Computed values

Within r2SCAN, PbBa2RaTe4 (space group Cmmm) is found to have a volume per atom of 42.6 Å³ per atom.
HfAu2Ga (space group P4/mmm) was studied in r2SCAN, where its volume per atom equals 18.1 Å³ per atom.
Within r2SCAN+rVV10, L10 PtFe (space group P4/mmm) is found to have a volume per atom of 13.7 Å³ per atom. Experiment gives it a volume of 13.80 Å³/atom (diffraction).
Within SG4, ordered Hf0.5Ti0.5IrAuGa (space group P-4m2) is found to have a volume per atom of 15.6 Å³ per atom.
RuGa5O4 (space group P1) was studied in r2SCAN, where its volume per atom equals 11.6 Å³ per atom.
Ga3Y5 (space group C2/c) (spin-paired calculation) was studied in r2SCAN, where its volume per atom equals 26.2 Å³ per atom. When Ga3Y5 (P4/ncc) is measured, the volume is 25.85 Å³/atom (diffraction).
TcTmN2 (space group Pnma) was studied in r2SCAN, where its volume per atom equals 11.3 Å³ per atom.
Sn4AuCo (space group P4/mmm) was studied in LDA, where its volume per atom equals 21.3 Å³ per atom.
Al3BaGe (space group P4/mmm) was studied in r2SCAN, where its volume per atom equals 23.6 Å³ per atom.
ordered Cd0.4Hg0.4Zn0.2S (space group R3m) (biaxially strained by +1.5% in the (0001) plane) was studied in r2SCAN+D4, where its volume per atom equals 24.6 Å³ per atom.
CaCu2SiSe3Te (space group Cm) (Cm order with 44% unlike pairs) was studied in PET-MAD-S 1.6 (machine-learned potential) (remark: doubtful), where its volume per atom equals 24.3 Å³ per atom.
Al2Ga2NP3 (space group C2) was studied in vdW-DF3-opt2, where its volume per atom equals 17.7 Å³ per atom.